{"formula": "BaPdO3", "sg": "P63mc", "xc": "r2SCAN", "m_h* (ab plane) [m_0]": 9.2, "m_h* (∥ c) [m_0]": 1.8}
{"formula": "TaNbAu8", "sg": "P4/m", "xc": "MACE-MPA-0 (machine-learned potential)", "E_form [eV/atom]": -0.02}
{"formula": "BaPdAg2In", "sg": "Imm2", "xc": "r2SCAN", "bandwidth of hyperbolic dispersion [eV]": 0.00, "interband ε_2 averaged over 800–2500 nm": 33}
{"formula": "K2Ba3Ta2W2O15", "sg": "P-3m1", "xc": "HSE06", "computed min. direct gap [eV]": 4.71}
{"formula": "MgIn2S4", "sg": "I-42m", "case": "at 300 K", "xc": "r2SCAN+rVV10", "frequency below which phonons contribute 50% of κ_L in 100 nm grains [cm⁻¹]": 54, "frequency below which phonons contribute 90% of κ_L in 100 nm grains [cm⁻¹]": 89}
{"formula": "AgAlS2", "sg": "Pna21", "case": "(010) face, 7.9 Å film", "xc": "HISS", "valence band maximum below the vacuum level [eV]": 7.19}
{"formula": "CePu2O4", "sg": "Fd-3m", "xc": "r2SCAN+U", "Ce-site μ_spin magnitude (incl. SOC) [μB]": 1.09, "Pu-site μ_spin magnitude (incl. SOC) [μB]": 4.33, "total spin magnetic moment with spin-orbit coupling [μB per formula unit]": 11.68}
{"formula": "Sr2PdPtGe6", "sg": "Amm2", "xc": "PBEsol", "mass density [g/cm^3]": 7.484, "average distance from each atom to its closest neighbor [Å]": 2.645, "cell parameter a [Å]": 6.309, "b-axis lattice constant [Å]": 6.351, "c-axis length [Å]": 10.11, "avg. distance from Pd to its 5 NNs [Å]": 2.490}
{"formula": "CaZn2Al", "sg": "R-3m", "xc": "WC", "volume [A^3/atom]": 20.4}
{"formula": "SrSnO3", "sg": "Cmcm", "case": "O self-interstitial (O_i)", "xc": "r2SCAN with HSE06 band edges", "remark": "further charges may be stable", "300 K emission peak width (FWHM) for capture of a CBM electron by the +1 charge state [eV]": 0.59}
{"formula": "double perovskite Sr2AlTaO6", "sg": "Fm-3m", "xc": "r2SCAN", "elastic tensor component C11 [GPa]": 325, "elastic tensor component C12 [GPa]": 120, "elastic tensor component C44 [GPa]": 132}
{"formula": "SnTa2O6", "sg": "C2/c", "case": "In on Sn's site", "xc": "DD-RSH-CAM", "(+/0) level relative to the valence band maximum [eV]": 1.21, "(+/0) level's depth below the conduction band minimum [eV]": 2.28, "(0/-) level relative to the valence band maximum [eV]": 1.63, "(0/-) level's depth below the conduction band minimum [eV]": 1.86}
{"formula": "Ba2RhZn3Ge4", "sg": "P-4m2", "xc": "r2SCAN", "real permittivity ε′ at 633 nm": -1.9, "imaginary relative permittivity (2nk) at 633 nm": 15}
{"formula": "Zr0.92Al0.08O0.96N0.67 glass", "xc": "r2SCAN+rVV10", "remark": "a learned potential made the glass", "ρ [g/cm^3]": 5.434, "modulus of elasticity in tension [GPa]": 157.116, "mean cationic coordination number ⟨CN⟩": 5.893, "average bond length [Å]": 2.141, "energy of formation [eV/atom]": -2.763}
{"formula": "SrV2As2", "sg": "I4/mmm", "xc": "r2SCAN", "D(E_F) [per eV per atom]": 0.42}
{"formula": "RbYTe2", "sg": "P63/mmc", "case": "holes in the valence band", "xc": "HSE06 with spin–orbit coupling", "Seebeck coefficient at 600 K and a carrier concentration of 1e+18 cm⁻³ [μV K⁻¹]": 529, "Seebeck coefficient at 600 K and a carrier concentration of 1e+19 cm⁻³ [μV K⁻¹]": 331, "Seebeck coefficient at 600 K and a carrier concentration of 1e+20 cm⁻³ [μV K⁻¹]": 142, "Seebeck coefficient at 600 K and a carrier concentration of 1e+21 cm⁻³ [μV K⁻¹]": 50}
{"formula": "Pt2Mo-type VNi2", "sg": "Immm", "case": "+3.6% biaxial strain in the (001) plane", "xc": "HSE06", "volume [A^3/atom]": 11.5, "experimental value": "unstrained VNi2 (Immm): volume 11.57 Å³/atom (diffraction)"}
{"formula": "Cs3O", "sg": "P63/mcm", "xc": "r2SCAN+rVV10", "average partial charge on cesium by Bader partitioning [e]": 0.52, "average partial charge on oxygen by Bader partitioning [e]": -1.44}
{"formula": "Co2(AsO4)Cl", "sg": "P21/m", "case": "at 300 K", "xc": "r2SCAN+U", "force from third-order IFCs as % of that from second-order IFCs at classical thermal displacements": 17, "percent 4-phonon contribution to τ⁻¹ of heat-carrying phonons": 12, "100 × κ_C/(κ_P + κ_C)": 8}
{"formula": "C6H15ClN4O2", "sg": "P1", "xc": "r2SCAN+rVV10", "effective mass of holes at 24° to the a-axis [m_0]": 5.3, "hole effective mass at 4° from [1−10] [m_0]": 13}
{"formula": "Lu2Ge2O7", "sg": "P-1", "case": "Co incorporated on the Lu sublattice (Co_Lu), site 2i at 0.23 0.45 0.24, in the growth that favours it most", "xc": "r2SCAN with HSE06 band edges", "remark": "further charges may be stable", "E_form at the VBM (q = +1) [eV]": 0.70, "E_form at the VBM (q = 0) [eV]": 1.26, "E_form at the VBM (q = -1) [eV]": 3.50, "E_form at the VBM (q = -2) [eV]": 8.67}
{"formula": "V2PdAsS4", "sg": "P312", "xc": "r2SCAN", "average DOS within approximately ±0.4 eV of the Fermi level [states/eV per atom]": 0.455}
{"formula": "ZnRuSbO6", "sg": "P42nm", "xc": "r2SCAN", "K_0 [GPa]": 199}
{"formula": "wurtz-stannite Ag2CdSnS4", "xc": "r2SCAN with spin–orbit coupling", "remark": "The undoped crystal's own electrons and holes change the coefficient by 10 μV/K or more up to 10¹⁹ per cm³ at 900 K, and the second set's often at heavier doping and lower temperature too. Those values hang on the gap, and on giving electrons and holes the same relaxation time. r2SCAN usually makes a gap too narrow. HSE06 gives these bands a gap of 1.41 eV", "conductivity-to-relaxation-time ratio (undoped, a direction, 600 K) [×10¹⁸ per Ω m s]": 0.0035, "conductivity-to-relaxation-time ratio (undoped, a direction, 900 K) [×10¹⁸ per Ω m s]": 0.071, "undoped electrical conductivity over relaxation time along the b axis at 600 K [×10¹⁸ per Ω m s]": 0.0026, "undoped electrical conductivity over relaxation time along the b axis at 900 K [×10¹⁸ per Ω m s]": 0.055, "σ_c/τ (undoped, 600 K) [×10¹⁸ per Ω m s]": 0.0030, "σ_c/τ (undoped, 900 K) [×10¹⁸ per Ω m s]": 0.064}